compound & space group & case & theory & atomic volume [Å³/atom] & experiment \\
\hline
Mg3Au4Mn & I4/mmm & +1.5% biaxial strain in the (001) plane & r2SCAN & 17.3 & - \\
C6H6N2O2Te & P-1 & at 1 GPa & r2SCAN+D4+SOC & 10.7 & - \\
Sn2AuGeTe4 & P2/m & - & r2SCAN+rVV10 & 27.6 & - \\
IrMg & Cmmm & - & r2SCAN & 15.1 & - \\
calcium magnesium silicide (CaMgSi) & P4/nmm & - & r2SCAN & 23.3 & CaMgSi (Pnma): volume = 22.68 Å³/atom (100 K, diffraction) \\
Au2NiFe & P4mm & - & r2SCAN & 14.6 & - \\
SrPuO2I & P21/m & - & r2SCAN+rVV10 & 24.2 & - \\
Pu3LiRb4O12 & Fmm2 & - & r2SCAN & 15.9 & - \\
FeCrHf & Imma & - & r2SCAN & 15.0 & - \\
GeP4S7 & P-3m1 & - & LDA & 17.2 & - \\
Ru2AlCu & R-3m & - & HISS & 13.2 & - \\
Al2AgS3I & Cm & - & HSE06 & 24.9 & - \\
CuPd2Cd & Fm-3m & - & HSE06 & 15.4 & - \\
RhRu5 & C2/m & +2.4% biaxial strain in the (001) plane & r2SCAN & 13.9 & - \\
wurtzite ZnSe & P63mc & - & r2SCAN+D3(BJ) & 22.2 & volume = 22.39 Å³/atom (diffraction) \\
CoZr6Cl15 & Im-3m & - & r2SCAN & 24.6 & - \\
Fe2P-type dimanganese phosphide & - & - & r2SCAN & 12.4 & volume = 12.26 Å³/atom (diffraction) \\
ordered Rb0.5Li0.5PbI3 & R3 & - & r2SCAN+rVV10 & 42.2 & - \\
tantalum(II) oxide (TaO) & I-4m2 & - & BEEF-vdW & 13.0 & TaO (Fm-3m): volume = 10.81 Å³/atom (diffraction) \\
GaCr2Ti2C3 & P63/mmc & - & r2SCAN & 11.1 & - \\
Ti4CN2 & I4/mmm & - & PBEsol & 10.8 & - \\
FeZr3Hf3Te2 & P-62m & - & r2SCAN & 20.9 & - \\
SnCd31Se24S8 & Cm & - & HSEsol & 27.1 & - \\
BBN (BaBi2Nb2O9) & Cmc21 & - & r2SCAN & 14.4 & - \\